DFT results

chalcopyrite ZnGeAs2
functional: vdW-DF3-opt2
average volume per atom: 22.9 A^3/atom
expt.: volume 22.40 Å³/atom (diffraction)

CsScP2Se7 (C2)
functional: r2SCAN+rVV10
average volume per atom: 29.3 A^3/atom

Cu24Al5 intermetallic (I-43m)
functional: r2SCAN meta-GGA
average volume per atom: 12.1 A^3/atom

SnPbTi2O6 (tin lead titanium oxide) (I4mm)
functional: WC
average volume per atom: 13.0 A^3/atom

Cs2KAlCl6 (cesium potassium aluminum chloride) (Fm-3m)
functional: DFT-LDA
average volume per atom: 27.3 A^3/atom

Tl2Ag7Zn16Al7Te32 (Cm)
functional: HSEsol
average volume per atom: 29.3 A^3/atom

Ru2N (ruthenium nitride) (I4_1/amd)
functional: r2SCAN meta-GGA
average volume per atom: 11.3 A^3/atom

Ca6Cd2N (calcium cadmium nitride) (Fm-3m), under biaxial strain of -1% in the (111) plane
functional: r2SCAN meta-GGA
average volume per atom: 28.2 A^3/atom

Ca4SnN4 (calcium tin nitride) (P-1)
functional: PET-OMat-S (machine-learned potential)
average volume per atom: 17.0 A^3/atom

Fe3CoPt2Ni2 intermetallic (Pmmm)
functional: DFT (PBEsol)
average volume per atom: 12.0 A^3/atom

Y2Pd4InSn intermetallic (P-3m1)
functional: r2SCAN meta-GGA
average volume per atom: 20.2 A^3/atom

LuCuO3 (lutetium copper oxide) (Pnma)
functional: r2SCAN meta-GGA
average volume per atom: 10.8 A^3/atom

YF3 (yttrium fluoride) (P-3c1)
functional: r2SCAN meta-GGA
average volume per atom: 11.5 A^3/atom
expt.: YF3 (Pnma): volume 11.96 Å³/atom (diffraction)

Hf3S (hafnium sulfide) (Cmcm)
functional: r2SCAN meta-GGA
average volume per atom: 18.8 A^3/atom

K2WF6 (potassium tungsten fluoride) (C2/m)
functional: r2SCAN+U
average volume per atom: 15.1 A^3/atom

LaAl7 intermetallic (Fm-3m)
functional: r2SCAN meta-GGA
average volume per atom: 19.2 A^3/atom